Calculated properties

With DFT-PBEsol, we obtain for tetragonal N1 Ru1 W1 (P4/nmm) a density of states within about 0.2 eV of the Fermi energy of 0.680 states/eV per atom.
Calculations on WS2 (dopant: Ta, doping density: 10^18.35/cm³, growth: 900 °C at anion share 0.1) with r2SCAN yield a log10 of the hole concentration in cm⁻³ of 17.82, an EA − EV of 0.110 eV and a supersaturation Δμ of -1.15 eV.
Calculations on DyMnO3 (Pnma) with DFT-r2SCAN (remark: 4f moments left out) yield a total magnetic moment per atom of 0.00 μB per atom.
Calculations on KCdZn3P3 (R3m) with DFT-r2SCAN yield a formation energy of -0.33 eV per atom.
With r2SCAN+U, we obtain for Sr2Fe2O5 (Fdd2) a theoretical density of 4.79 g/cc.
With HSE06@PBE, we obtain for trigonal ordered Ga0.5Al0.5N (P3m1) ((0001) in-plane biaxial strain of +2%) a theoretical band-gap energy of 3.92 eV.
Calculations on rhombohedral B6 Nb2 V1 (R-3m) with MS2 (remark: doubtful: it includes the strain energy of another functional's geometry) yield an E_mix (ref. NbB2 and VB2, both P6/mmm) of 25.58 meV per atom.
With DFT-PBEsol, we obtain for rhombohedral C1 Cd1 S3 (R-3c) a theoretical direct band gap of 1.419 eV.
With PET-MAD-S 1.6 (machine-learned potential), we obtain for 2H-carborundum (P63mc) ((0001) in-plane biaxial strain of +3%) a strain energy Es of 30.61 meV per atom and an average in-plane stress (tensile positive) of 15.04 GPa.
Calculations on cubic Cd1 Co2 Ge1 (Fm-3m) with DFT-r2SCAN yield a cell volume per atom of 13.4 Å3/atom.
Calculations on rhombohedral S3 Sb1 Tl3 (R3m) (without spin polarization) with r2SCAN+rVV10 yield a theoretical density of 7.13 g/cc and a cohesive energy of the solid of 3.15 eV per atom.
In the lab, unstrained KTaO3 (Pm-3m) shows a smallest direct gap of 4.15 eV (295 K, spectroscopic ellipsometry). Calculations on KTaO3 (Pm-3m) (-1.5% uniaxial strain along [001]) with rVV10 yield a theoretical direct band gap of 2.795 eV.
Calculations on WSe2: monolayer WSe2 with 2 O and 1 H added, and 1 Se removed, structure 0c6724 with PBEsol yield an E_rel (start = 0) of -2.61 eV.
Calculations on tetragonal Cl1 O3 Sc1 Sr2 (P4/nmm) with r2SCAN+rVV10 yield a bulk elastic modulus of 86 GPa.
With DFT-r2SCAN, we obtain for monoclinic Br1 F1 Ge1 (P21/c) an ε∞ (r2SCAN) of 3.98.
With derived from a calculation of effective masses (r2SCAN on HSE06+D3's structure, without spin-orbit coupling), we obtain for orthorhombic I4 Pb1 Sn1 (Pmm2) a mean intralayer effective mass of holes with the r²SCAN functional of 0.49 m_e.
Calculations on the (100) face of tetragonal lead disulfide (PbS2) (I4/mcm) (d_slab = 9.1 Å) with PET-MAD-S 1.6 (machine-learned potential) yield a γ_surf of 0.38 J/m².
Calculations on Ba3Si6N2O12 (P-3) (+1% uniaxial strain along [1-100]) with DFT-r2SCAN yield an electron effective mass of 0.51 m_e.
In the lab, GeSe (Pnma) shows a smallest direct gap of 1.15 eV (single crystal, room-temperature absorption). With vdW-DF-cx, we obtain for alpha-germanium(II) selenide a theoretical minimum direct band gap of 0.77 eV.
Experimentally, CsPbF3 (Pm-3m) has a density of 6 g/cm³. With DFT-PBE, we obtain for cubic caesium lead fluoride (Pm-3m) a theoretical density of 5.58 g/cc, a formation energy with respect to competing phases of 5 meV per atom and a cohesive energy of the solid of 3.94 eV per atom.
With DFT-PBEsol, we obtain for hexagonal Al1 Pt2 Zr1 (P63/mmc) a square-wire resistivity ρ (w = 8 nm, T = 300 K) of 35.3 μΩ-cm.
With r2SCAN+rVV10, we obtain for orthorhombic Cl3 In1 K2 (Cmmm) a theoretical density of 3.14 g/cc, a formation energy with respect to competing phases of 65 meV per atom and a cohesive energy of the solid of 3.22 eV per atom.
Calculations on cubic Ac4 Ge3 (I-43d) with DFT-r2SCAN yield a formation energy of -0.87 eV per atom.
Calculations on hexagonal lanthanum monoiodide (LaI) (P63/mmc) with DFT-PBEsol yield a formation energy of -1.33 eV per atom.